compound	symmetry	case	method	remark	result	measured
NaAlP2SeS5	P1, No. 1	-	PET-MAD-S 1.6+D3(BJ) (machine-learned potential)	-	atomic volume 21.3 A^3/atom	-
CsCl-type nitinol	-	-	rVV10	-	aggregate shear modulus 29.4 GPa; isotropic Young's modulus 83.1 GPa; isotropic transverse contraction ratio 0.414; c11 180 GPa; c12 153 GPa; c13 153 GPa	Young's modulus = 83 GPa (austenite), Poisson's ratio = 0.33 (austenite, typical value for wire), C11 = 180 GPa (B2), C12 = 150 GPa (B2); TiNi (phase not stated): shear modulus = 27 GPa (parent (austenite) phase)
Ba2Cu3O4Br2	I4/mmm	-	r²SCAN	-	formation energy -1.67 eV/atom	-
TiNb3Ni12	Pmm2	(102) surface, no spin	r²SCAN	-	E_surf 2.54 J/m2	-
Rb2LiVCl6	C2/m, No. 12	(010) surface plane, terminated by 2 Cl over Rb2LiVCl2	r²SCAN+U	-	E_surf 0.19 J/m2	-
K2Mg(NH2)4	P2_1/c, No. 14	conduction electrons	r²SCAN + spin-orbit coupling	-	Seebeck coefficient S at T = 900 K and doping concentration 1e+18 cm⁻³ -539 μV K⁻¹; Seebeck coefficient S at T = 900 K and doping concentration 1e+19 cm⁻³ -342 μV K⁻¹; Seebeck coefficient S at T = 900 K and doping concentration 1e+20 cm⁻³ -159 μV K⁻¹	-
Sr2ZnN2(001) deposited on SrTiO3(100), coincidence cell 3	-	-	r²SCAN+rVV10 with HSE06 band edges	-	valence band offset (Sr2ZnN2 relative to SrTiO3) 0.976 eV; conduction band offset (Sr2ZnN2 relative to SrTiO3) -0.739 eV	-
Al(OH)2Cl·2H2O	C2/c, No. 15	-	r²SCAN+rVV10	-	number of 3p electrons per aluminum atom in filled states 0.7; Al 3p-band center vs. VBM (occupied states) -3.90 eV; number of 2p electrons per oxygen atom in filled states 5.1; O 2p-band center vs. VBM (occupied states) -3.28 eV; number of 1s electrons per hydrogen atom in filled states 0.4; H 1s-band center vs. VBM (occupied states) -6.22 eV	-
SbOF	Pbca	-	r²SCAN+rVV10	-	exfoliation energy per unit area 30.3 meV/Å²; E_exf 80 meV per atom; ionisation energy of the monolayer 6.53 eV; electron affinity E_EA of the free-standing monolayer 2.29 eV	-
MnIrCoAl	F-43m, No. 216	(110) surface plane, t_film = 4.1 Å	HSE06	-	electronic density of states near the Fermi level (within about 0.2 eV) 0.247 states/eV per atom; largest on-site spin moment 4.070 Bohr magnetons	-
OsIn3	P4_2/mnm, No. 136	-	HSE06	without LO-TO splitting	highest optical phonon frequency at Γ 234 cm^-1	-
niobium oxytrifluoride	Cmcm, No. 63	conduction electrons	HSE06 + spin-orbit coupling	-	Seebeck coefficient S at T = 300 K and doping concentration 1e+18 cm⁻³ -570 μV K⁻¹; Seebeck coefficient S at T = 300 K and doping concentration 1e+19 cm⁻³ -372 μV K⁻¹; Seebeck coefficient S at T = 300 K and doping concentration 1e+20 cm⁻³ -180 μV K⁻¹; Seebeck coefficient S at T = 300 K and doping concentration 1e+21 cm⁻³ -33 μV K⁻¹	-
UTe2Cl	Cmcm, No. 63	-	HSE06	-	theoretical band gap 0.08 eV	-
MnGe2F6	C2/c, No. 15	-	r²SCAN+U	-	nearest-neighbour bond length d(Ge–F) 1.84 Å; nearest-neighbour bond length d(Mn–F) 2.12 Å	-
SrCuZn11	C2/m	-	r²SCAN	-	absorptive part of the interband relative permittivity at 3 eV 11; absorptive part of the interband relative permittivity at 5 eV 3.7	-
ilmenite-type CuVO3	R-3	Cl on O's site, in the growth that favours it most	r²SCAN with HSE06 band edges	further charges may be stable	defect formation energy E^f for a mid-gap Fermi level 1.91 eV	-
Sr3Ce2ThBi6	C2/m	-	r²SCAN+rVV10	-	atomic volume 36.3 A^3/atom	-
Zr2MoGe2	P4/mbm, No. 127	-	PBEsol	-	lowest Γ-point phonon frequency excluding acoustic modes (imaginary reported as negative) 77.10 cm^-1	-
EuAl2Te4	P4/nbm	-	r²SCAN+rVV10	-	unsigned on-site spin magnetic moment (Eu, w/ SOC) 6.93 Bohr magnetons; net spin magnetic moment including spin–orbit interaction 6.98 μB per formula unit	-
BaTa2O6	Pmma	-	r²SCAN	-	V_zz(Ba) 5.14 ×10²¹ V/m²; η of the EFG at Ba 0.85; Ba quadrupolar coupling constant C_Q (absolute value) 29.3 MHz; highest nuclear quadrupole resonance frequency of barium 16.3 MHz; V_zz(Ta) 17.5 ×10²¹ V/m²; η of the EFG at Ta 0.38	-
BaSrAg2Zn2	P-3m1, No. 164	-	PBEsol	-	lowest Γ-point phonon frequency excluding acoustic modes (imaginary reported as negative) 62.14 cm^-1; phonon-limited basal-plane resistivity at 300 K 15.61 μΩ·cm; c-axis electron-phonon resistivity at 300 K 42.16 μΩ·cm; e-ph coupling constant 0.353; conduction-electron mean free path at 300 K 9.166 nm	-
KNiBr4	P-1	-	HSE06	-	theoretical band gap 0.24 eV	-
Y4P3Bi	Pm-3m, No. 221	-	PBEsol	-	K_0 82 GPa	-
HfTiC	Pmmn, No. 59	-	r²SCAN	-	N(E_F) with SOC 0.56 per eV per atom; cohesive energy including spin-orbit coupling 6.80 eV/atom	-
MgPdSe	F-43m, No. 216	(100) surface plane	r²SCAN	-	E_surf 0.49 J/m2	-
RbKGa2Pb2	P4mm	-	r²SCAN	-	theoretical band gap 0.00 eV	-
SrHgGeSe4	Ama2	at 2 GPa	HSE06	-	theoretical direct band gap 1.958 eV	SrHgGeSe4 (Ama2) at ambient pressure: band gap = 2.42 eV (powder)
Y4Pt3Ag	Pm	-	r²SCAN	-	4d-projected local density of states at the Fermi level per eV per yttrium atom 0.78; 5d-projected local density of states at the Fermi level per eV per platinum atom 0.12; 4d-projected local density of states at the Fermi level per eV per silver atom 0.038	-
C16H6O8Pb2	C2/m, No. 12	substitutional Cl impurity at the O site, on the 8j site with fractional coordinates 0.2, 0.19, 0.79	HSE06	-	(1+/0) charge transition level above the VBM 2.26 eV; (1+/0) charge transition level below the CBM 0.99 eV	-
CaZrSe3	Pnma	-	r²SCAN+rVV10	-	formation energy -1.81 eV/atom	-
Ga7As5Sb2	R3m, No. 160	-	PBEsol	-	formation energy -0.23 eV/atom	-
Sr2CeMgS5	Cmc2_1, No. 36	-	r²SCAN	-	effective hole mass along the crystallographic c axis 1.4 m0; b-axis hole effective mass 1.7 m0; a-axis hole effective mass 2.3 m0	-